First-principles data

Sc₂MgGa₂ (space group P4/mbm)
functional: DFT-r2SCAN
volume: 19.9 Å³ per atom
measured: volume = 20.07 Å³/atom (293 K, diffraction)

SrSiF₆ (space group Fm3̄m)
functional: r²SCAN0
volume: 17.0 Å³ per atom

NiAs-type TiTe, NM calculation
functional: DFT-r2SCAN
volume: 21.3 Å³ per atom
measured: TiTe (P63/mmc): volume = 20.34 Å³/atom (diffraction)

anticotunnite Li₂S
functional: r²SCAN+rVV10
volume: 14.2 Å³ per atom
measured: Li2S (Fm-3m): volume = 15.62 Å³/atom (diffraction)

ThMn₂B₆ (space group Immm)
functional: DFT-r2SCAN
volume: 9.5 Å³ per atom

RuSe₂ (space group Pa3̄)
functional: vdW-DF-cx
volume: 18.1 Å³ per atom
measured: volume = 17.42 Å³/atom (diffraction)

LiCuAuSi (space group F4̄3m)
functional: DFT-r2SCAN
volume: 13.3 Å³ per atom

TlAuSe (space group Cmcm)
functional: r²SCAN+rVV10
volume: 28.1 Å³ per atom

Mn₂Fe₃VO₈ (space group R3̄m)
functional: r²SCAN+U
volume: 11.1 Å³ per atom

CuCNO (space group Cmcm)
functional: r²SCAN+rVV10
volume: 12.4 Å³ per atom

Ir₂P (space group Fm3̄m)
functional: DFT-PBE
volume: 14.6 Å³ per atom
measured: volume = 14.19 Å³/atom (diffraction)

Hf₂NbN₃ (space group P3̄m1)
functional: DFT-r2SCAN
volume: 11.3 Å³ per atom